{"formula": "C7H3ClN4", "sg": "P21/c", "xc": "r2SCAN+rVV10 shifted to the HSE06 gap", "calculated onset energy in excess of the band gap E_g [eV]": 0.01, "threshold energy for direct absorption of 10 per micrometer [eV]": 2.80, "absorption coefficient at 589 nm from direct transitions [per μm]": 0.00, "η_max of an ideal 0.5 μm thick solar cell (direct transitions only) [%]": 7.7}
{"formula": "Y2Ru2Ge2C", "sg": "C2/m", "xc": "DFT (r2SCAN)", "plasma frequency [eV]": 3.14, "rms Fermi velocity ⟨v_F²⟩^(1/2) [×10⁵ m/s]": 3.60, "λ × ρ_0 [×10⁻¹⁶ Ω m²]": 20.0, "smallest principal plasma frequency [eV]": 2.58, "plasma frequency along the direction where it is highest [eV]": 3.71, "electrical resistivity times electron mean free path (ρ·λ) for transport along the best axis [×10⁻¹⁶ Ω m²]": 14.7}
{"formula": "Co12 N3 Pd4", "sg": "P4/mmm, no. 123", "xc": "DFT (r2SCAN)", "ΔH_f [eV atom⁻¹]": 0.0}
{"formula": "C12H18BrNO3", "sg": "P21", "xc": "r2SCAN+rVV10", "number of electrons in occupied 2p states per C atom": 2.8, "carbon 2p band centre (filled states only, valence band top at zero) [eV]": -4.40, "number of electrons in occupied 1s states per H atom": 0.7, "hydrogen 1s band centre (filled states only, valence band top at zero) [eV]": -4.61, "number of electrons in occupied 2p states per O atom": 4.5, "oxygen 2p band centre (filled states only, valence band top at zero) [eV]": -3.29}
{"formula": "Hf1 Pt1 S6 V1", "sg": "P312, no. 149", "xc": "v2-sregTM", "remark": "doubtful: the average over energy may be far from the value at the Fermi level itself, and can even change the other way", "average DOS within approximately ±0.4 eV of the Fermi level [states/eV per atom]": 0.334}
{"formula": "Fe2 O9 S2", "sg": "C2/m, no. 12", "xc": "r2SCAN+U", "effective mass m_n* for electrons 15° away from the a axis [m0]": 20, "m_e*[010] [m0]": 46}
{"formula": "Cr1 Ir5 Rh2", "sg": "I4/mmm, no. 139", "xc": "DFT (r2SCAN)", "unscreened Drude plasma energy [eV]": 7.17, "lowest principal unscreened plasma frequency [eV]": 6.21, "−ε′/ε″ (633 nm)": 0.51, "percentage of solar radiation absorbed by an opaque slab [%]": 23, "T_lum (film thickness 10 nm) [%]": 9, "width of the photon-energy range with hyperbolic dispersion [eV]": 0.00}
{"formula": "(11-20)-oriented Cd2 S3 Se1 Zn2 surface", "sg": "R3m, no. 160", "case": "film 8.0 angstroms in thickness", "xc": "hybrid DFT (HSE06)", "specific surface energy [J/m^2]": 0.4}
{"formula": "Bi1 Cs5 F2", "sg": "Cmcm, no. 63", "xc": "r2SCAN+rVV10", "calculated minimum vertical band gap in the presence of SOC [eV]": 0.32}
{"formula": "B6 Ba1 F2 O24 Si3 Y6", "sg": "P3m1, no. 156", "case": "holes", "xc": "r2SCAN + SOC", "remark": "The holes are so heavy that they may hop rather than move in bands, which the calculation assumes", "(S²σ/τ)_max at T = 300 K [×10¹⁰ W/(m K² s)]": 9.0, "(S²σ/τ)_max at T = 600 K [×10¹⁰ W/(m K² s)]": 9.1}
{"formula": "Cs3KCd2Sn2", "sg": "Pm", "xc": "r2SCAN shifted to the HSE06 gap", "calculated onset energy in excess of the band gap E_g [eV]": 0.07, "threshold energy for direct absorption of 10 per micrometer [eV]": 1.54, "absorption coefficient at 589 nm from direct transitions [per μm]": 39, "η_max of an ideal 0.5 μm thick solar cell (direct transitions only) [%]": 19.7}
{"formula": "Ir1 Ni1 Rh1 Ru1", "sg": "R3m, no. 160", "xc": "r2SCAN + SOC", "MAE/V [MJ/m³]": 1.77, "E_MCA [meV per magnetic atom]": 0.58}
{"formula": "Al3 Ir1 Ni2 Zr3", "sg": "P-62m, no. 189", "xc": "DFT (r2SCAN)", "remark": "metallic, and in good metals electrons carry most of the heat", "bulk-to-shear modulus ratio": 2.78, "compressional wave velocity [km/s]": 5.54, "shear wave velocity [km/s]": 2.73, "average sound velocity [km/s]": 3.07, "T_Debye [K]": 359, "minimum lattice contribution to the thermal conductivity [W m-1 K-1]": 0.95}
{"formula": "Ga9 Y1 Zr2", "sg": "P4/mmm, no. 123", "xc": "DFT (r2SCAN)", "ε_1 at 633 nm": -3.3, "imaginary part of the dielectric function at 633 nm": 24}
{"formula": "scheelite-type CaMoO4", "sg": "I41/a", "lab value": "band gap = 4.76 eV (single crystal, optical absorption edge)", "xc": "mTASK", "calculated E_g [eV]": 4.5}
{"formula": "Al1 B2", "sg": "P6/mmm, no. 191", "xc": "optB86b-vdW", "average DOS within approximately ±0.4 eV of the Fermi level [states/eV per atom]": 0.127}
{"formula": "Mn1 Rh1 Ru1 Sb1", "sg": "F-43m, no. 216", "xc": "r2SCAN + SOC", "spin magnetisation [T]": 0.96}
{"formula": "C12H26N8O10Pt", "sg": "P-1, no. 2", "xc": "r2SCAN+rVV10", "C44 [GPa]": 5.3, "C55 [GPa]": 9.9, "C66 [GPa]": 14.8, "C14 [GPa]": 0.2, "C15 [GPa]": 2.5, "C16 [GPa]": -10.3}
{"formula": "LaY2HfN4", "sg": "P2/m", "xc": "DFT (r2SCAN)", "Im ε_inter at ħω = 3 eV": 3.9, "Im ε_inter at ħω = 5 eV": 5.0}
{"formula": "Br3 Pd1", "sg": "C2/m, no. 12", "case": "2D sheet, 2-layer-thick film", "xc": "optB88-vdW", "remark": "doubtful: the cells may differ in a second way, such as a distortion that only some of them made, so their differences needn't come from the stated change", "cleaving energy [J/m^2]": 0.4}
{"formula": "NASICON-type CdZr4(PO4)6", "case": "n-type carriers", "xc": "r2SCAN + SOC", "remark": "The electrons are so heavy that they may hop rather than move in bands, which the calculation assumes", "Seebeck coefficient at 900 K and a carrier concentration of 1e+18 cm⁻³ [μV/K]": -769, "Seebeck coefficient at 900 K and a carrier concentration of 1e+19 cm⁻³ [μV/K]": -570, "Seebeck coefficient at 900 K and a carrier concentration of 1e+20 cm⁻³ [μV/K]": -372, "Seebeck coefficient at 900 K and a carrier concentration of 1e+21 cm⁻³ [μV/K]": -179}
{"formula": "Ca1 Cu1 Pt1 Si2", "sg": "I-4m2, no. 119", "xc": "HSEsol", "average DOS within approximately ±0.2 eV of the Fermi level [states/eV per atom]": 0.347}
{"formula": "Ce1 K2 Na2 S4", "sg": "C2/m, no. 12", "xc": "r2SCAN+rVV10", "electron effective mass [m0]": 34.00}
{"formula": "Ba4 Ge1 P1", "sg": "Fddd, no. 70", "case": "Sb_Ge, 1/4 substitution", "xc": "SevenNet-l3i5 (machine-learned potential)", "substitution energy E_sub [eV]": -1.3}
{"formula": "TlNi3O6", "sg": "C2/m", "case": "(010) surface, 12.7 Å film", "xc": "DFT (r2SCAN)", "surface ionisation energy [eV]": 5.7}
{"formula": "MgZrPd4Zn2", "sg": "P4/mmm", "xc": "DFT (r2SCAN)", "number of electrons in occupied 4d states per Zr atom": 3.1, "centroid of the occupied Zr 4d PDOS (E_F = 0) [eV]": -3.02, "number of electrons in occupied 4d states per Pd atom": 9.4, "centroid of the occupied Pd 4d PDOS (E_F = 0) [eV]": -3.55, "number of electrons in occupied 3d states per Zn atom": 10, "centroid of the occupied Zn 3d PDOS (E_F = 0) [eV]": -7.42}
{"formula": "F1 La3 N4 Si1", "sg": "Pnma, no. 62", "xc": "DFT (r2SCAN)", "formation energy relative to the convex hull [meV atom⁻¹]": 0.0, "cohesion energy [eV atom⁻¹]": 6.11, "volumetric mass density [g/cm^3]": 6.51}
{"formula": "Fe3 Pb1 Sn2", "sg": "P-6m2, no. 187", "xc": "hybrid DFT (HSE06)", "average DOS within approximately ±0.2 eV of the Fermi level [states/eV per atom]": 0.306, "spin polarization near the Fermi level [%]": 6.43, "largest local magnetic moment (spin contribution) [μB]": 3.056}
{"formula": "amorphous Ge0.5As0.17Se0.24S0.09", "xc": "r2SCAN+rVV10", "remark": "a learned potential made the glass", "harmonic vibrational heat capacity per unit mass at 500 K [J g⁻¹ K⁻¹]": 0.344, "harmonic vibrational heat capacity per unit mass at 600 K [J g⁻¹ K⁻¹]": 0.346}
{"formula": "Cr1 Ga1 O6 Rh1", "sg": "P4_2nm, no. 102", "xc": "DFT (r2SCAN)", "number of electrons in occupied 4s states per Ga atom": 0.5, "centroid of the occupied Ga 4s PDOS (E_F = 0) [eV]": -6.51, "number of electrons in occupied 4p states per Ga atom": 0.7, "centroid of the occupied Ga 4p PDOS (E_F = 0) [eV]": -4.84, "number of electrons in occupied 3d states per Cr atom": 3.9, "centroid of the occupied Cr 3d PDOS (E_F = 0) [eV]": -3.28}
{"formula": "GeMoO4", "sg": "I41md", "xc": "r2SCAN+U", "modulus of rigidity [GPa]": 111, "Young's modulus E [GPa]": 289, "Poisson's ratio (μ)": 0.30, "volumetric mass density [g/cm^3]": 6.16, "modulus of hydrostatic compression [GPa]": 243, "elastic anisotropy index Aᵁ": 1.4}
{"formula": "Ge1 Mn2 Te4", "sg": "Pnma, no. 62", "xc": "DFT (r2SCAN)", "maximum local magnetic moment [μB]": 4.41, "magnetization [T]": 0.00, "energy gain of the FM state over the most stable alternative spin configuration [meV per magnetic atom]": -56}